DFT results

With r2SCAN+rVV10, we obtain for La₂BiSb₄ (P4̄m2) a reflectance (450 nm) of 49 %, a reflectance (550 nm) of 42 %, a reflectance (633 nm) of 46 % and a reflectance (650 nm) of 46 %.
With r2SCAN+rVV10, we obtain for CsLiIn₂I₈ (P3̄) an energy above hull of 0.0 meV/atom, a cohesive energy of 2.57 eV/atom, a density of 4.65 g/cm³ and a formation energy with spin-orbit coupling of -0.954 eV/atom.
Calculations on ScZn₂Ga (Cm) with r2SCAN yield a formation energy of -0.45 eV per atom.
With r2SCAN, we obtain for SrMg₁₂ (I4/mmm) a nearest neighbours (Mg–Mg) of 2.97 Å and a nearest neighbours (Sr–Mg) of 3.71 Å.
With r2SCAN+U, we obtain for AgVF₅ (C2/c) a distance to the next valence band of its spin of 0.29 eV.
Calculations on C6H15ClN2O (P21) with r2SCAN+rVV10 shifted to the HSE06 gap yield a refractive index at 589 nm (nearly perpendicular to the ab plane) of 1.56, a refractive index at 589 nm (at 8° from a) of 1.62 and a refractive index at 589 nm (along b) of 1.62.
Calculations on A15 V₃Si (Pm3̄n) with r2SCANh yield an isotropic shear modulus of 77.6 GPa, an isotropic Young's modulus of 208 GPa, an isotropic Poisson's ratio of 0.338, an elastic constant C11 of 322 GPa, an elastic constant C12 of 159 GPa and an elastic constant C13 of 159 GPa. As measured, it has a Young's modulus of 213 GPa (ultrasonic), a Poisson's ratio of 0.298, a C11 of 233.6 GPa (single crystal, 77 K, ultrasonic) and a C12 of 120.9 GPa (A15, single crystal, 298 K).
With r2SCAN, we obtain for Ti₂Co₂RhIrSi₂ (P4̄m2) a states at the Fermi level per eV per atom of its element (Ti 3d) of 0.061, a states at the Fermi level per eV per atom of its element (Co 3d) of 0.016, a states at the Fermi level per eV per atom of its element (Rh 4d) of 0.037, a states at the Fermi level per eV per atom of its element (Ir 5d) of 0.021 and a states at the Fermi level per eV per atom of its element (Si 3p) of 0.012.
Calculations on a substitutional hafnium impurity at the gallium site paired with a substitutional lithium impurity at the gallium site (HfGa–LiGa) in monoclinic Ga₂O₃ with r2SCAN yield a binding energy (positive if they attract) (Hf_Ga(+1) + Li_Ga(+1) → Hf_Ga–Li_Ga(+2)) of -0.19 eV, a binding energy (positive if they attract) (Hf_Ga(+1) + Li_Ga(0) → Hf_Ga–Li_Ga(+1)) of 0.16 eV, a binding energy (positive if they attract) (Hf_Ga(+1) + Li_Ga(-1) → Hf_Ga–Li_Ga(0)) of 0.76 eV and a binding energy (positive if they attract) (Hf_Ga(+1) + Li_Ga(-2) → Hf_Ga–Li_Ga(-1)) of 1.17 eV.
Calculations on BaV2O5(SeO3) (Pnma) (on the r2SCAN structure) with DD-r2SCANH with spin-orbit coupling yield a calculated band gap of 4.08 eV. In experiments on BaV2O5(SeO3) (Pnma), the band gap is 2.13 eV (powder, UV-vis diffuse reflectance).
With HISS, we obtain for cubic Y₂O₃ (Ia3̄) a calculated widest gap near the Fermi level of 6.466 eV and a calculated gap between filled and empty levels of 6.466 eV. As measured, Y2O3 (Ia-3) has a band gap of 5.6 eV (approximate).
With r2SCAN+rVV10, we obtain for ZrV₂S₅ (P2₁/m) (remark: the magnetic order is undecided) a net magnetic moment of 0.50 μB per atom.
With r2SCAN+rVV10, we obtain for Na2Cd2Se2S (C2/m) a mean electron effective mass of 0.21 electron masses.
With HSE06 with spin–orbit coupling, we obtain for LaMgAuP2 (P3m1) a undoped conductivity over relaxation time (a, 600 K) of 0.0032 ×10¹⁸ per Ω m s, a undoped conductivity over relaxation time (a, 900 K) of 0.082 ×10¹⁸ per Ω m s, a undoped conductivity over relaxation time (c, 600 K) of 0.0028 ×10¹⁸ per Ω m s and a undoped conductivity over relaxation time (c, 900 K) of 0.066 ×10¹⁸ per Ω m s.
Calculations on the (211) surface of V3Zn3C (Fd-3m) with PBEsol yield a surface energy of 2.43 J/m².
With r2SCAN+rVV10 with HSE06 band edges, we obtain for Al on Zn's site in CdZnTe2 (P3m1) (in the growth that favours it most) a formation energy with Fermi level at valence band top (charge +1) of -0.71 eV, a formation energy with Fermi level at valence band top (charge 0) of 0.96 eV and a formation energy with Fermi level at valence band top (charge -1) of 2.98 eV.